According to DFT-r2SCAN, LiCaAl (Imma) has a volume of 23.0 Å³ per atom. According to DFT-r2SCAN, LiCuFe2Se4 (Fmm2) has a volume of 22.8 Å³ per atom. At the DFT-PBEsol level, RuWN (P4/nmm) shows a volume of 11.4 Å³ per atom. At the r²SCAN+U level, LiAgV2Cl6 (R3) shows a volume of 21.1 Å³ per atom. According to DFT-r2SCAN, rock-salt LaS (Fm-3m) (+2% biaxial strain in the (001) plane) has a volume of 26.4 Å³ per atom. Experimentally, unstrained LaS (Fm-3m) has a volume of 24.24 Å³/atom (diffraction). According to DFT-PBEsol, NaInSe2 (R-3m) has a volume of 23.8 Å³ per atom. As measured, NaInSe2 (R-3m) has a volume of 23.79 Å³/atom (diffraction). According to DFT-r2SCAN, Na2CdS2 (P-3m1) has a volume of 21.2 Å³ per atom. At the r²SCAN+rVV10 level, BeIn2At4 (P21) shows a volume of 38.8 Å³ per atom.